First-principles data

When hawleyite (CdS) is calculated with DFT-PBEsol, the formation energy is -0.64 eV/atom. In experiments on it, the formation enthalpy is -147.6 kJ/mol (powder, 298 K, oxide melt drop solution calorimetry).
When NaMn₃O₆ (space group Cmcm) is calculated with r²SCAN+U, the formation energy is -1.95 eV/atom.
We ran DFT (r2SCAN) on ordered IrGe₀.₅Si₀.₅ (space group Pmc2₁) and found that its formation energy is -0.51 eV/atom.
We ran DFT-PBE on ordered Al₀.₂₅In₀.₇₅P (space group P4̄3m) and found that its formation energy is -0.33 eV/atom.
We ran DFT (r2SCAN) on Ti₃AlB₄ (space group P6̄m2) and found that its formation energy is -0.94 eV/atom.
We ran r²SCAN+rVV10 on Na₂Ge₃O₇ (space group Cmc2₁) and found that its formation energy is -1.87 eV/atom.
We ran DFT-PBE on Hf₃Pt₃Si₂ (space group Cmcm) and found that its formation energy is -0.97 eV/atom.
We ran r²SCAN+rVV10 on LuOBr (space group Pnma) and found that its formation energy is -2.96 eV/atom.
We ran DFT (r2SCAN) on Hf₂BeAl₃ (space group R3̄m) and found that its formation energy is -0.46 eV/atom.
We ran DFT-PBEsol on Ni7P4 (space group P-43m) and found that its formation energy is -0.51 eV/atom.
When PtTeSe (space group P3m1) is calculated with r²SCAN+D4, the formation energy is -0.43 eV/atom.
When L12 AuCu₃ (space group Pm3̄m) is calculated with DFT (r2SCAN) (remark: doubtful: it includes the strain energy of another functional's geometry), the formation energy is -0.04 eV/atom. In the lab, it shows a formation enthalpy of -28.45 kJ/mol (quoted from Orr).